First-principles data

- silicon (Si), Ga–C complex (Ga(Si)–C(i)): r²SCAN (0/1-) charge transition level above the VBM 0.55 eV
- Rb2TlNpF8 (space group I-4m2): r²SCAN+U V/N 19.0 Å³ per atom
- NaFe4N4 (space group I4/m): r²SCAN V/N 11.3 Å³ per atom
- MgInSn6 (space group P4/mmm): r²SCAN shear modulus μ 6.4 GPa, elastic modulus 18.5 GPa, Poisson's coefficient ν 0.44, D_calc 6.72 g/cm³, bulk modulus −V(∂P/∂V) 49.4 GPa, elastic anisotropy index Aᵁ 3.3
- Ga4NP3 (space group P3m1), +2% strain along the [1-100] axis, no transverse cell relaxation: GGA-PBEsol E(ε) − E(0) 3.240 meV/atom, σ_uniaxial (tensile > 0) 2.933 GPa
- DyCuPb (space group P6_3mc): r²SCAN+SOC (remark: The undoped crystal's own electrons and holes change the coefficient by 10 μV/K or more up to 10²⁰ per cm³ at 300 K, up to 10²⁰ at 600 K and up to 10²¹ at 900 K, and the second set's often at heavier doping and lower temperature too. Those values, of which some even have their sign reversed, hang on the overlap, and on giving electrons and holes the same relaxation time. r2SCAN can close a real gap. In the DFT code and without spin-orbit coupling, HSE06 gives these bands no gap) intrinsic σ/τ along the a axis at 300 K 93 ×10¹⁸ per Ω m s, intrinsic σ/τ along the a axis at 600 K 92 ×10¹⁸ per Ω m s, intrinsic σ/τ along the a axis at 900 K 92 ×10¹⁸ per Ω m s, relaxation-time-normalized electrical conductivity of the undoped crystal parallel to the c axis at 300 K 32 ×10¹⁸ per Ω m s, relaxation-time-normalized electrical conductivity of the undoped crystal parallel to the c axis at 600 K 33 ×10¹⁸ per Ω m s, relaxation-time-normalized electrical conductivity of the undoped crystal parallel to the c axis at 900 K 36 ×10¹⁸ per Ω m s
- kesterite-type CZTS, temperature: 300: Boltzmann equation in the hybrid HSE06 HSE06-BTE ⟨κl⟩ at 300 K 8.52 W m⁻¹ K⁻¹, lattice thermal conductivity along the least conductive direction at 300 K (BTE, HSE06) 8.33 W m⁻¹ K⁻¹, ratio of maximum to minimum directional lattice thermal conductivity at 300 K from the Boltzmann transport equation with HSE06 1.07, mean ratio of phonon linewidth to phonon frequency at 300 K from the Boltzmann equation with HSE06 force constants 2.78 % [measured: thermal conductivity 5.1 W/(m K) (single crystal, 295 K, 3-omega method)]
- Ti6Sn2N (space group Fm-3m): r²SCAN C11 149 GPa, C12 132 GPa, C44 91.9 GPa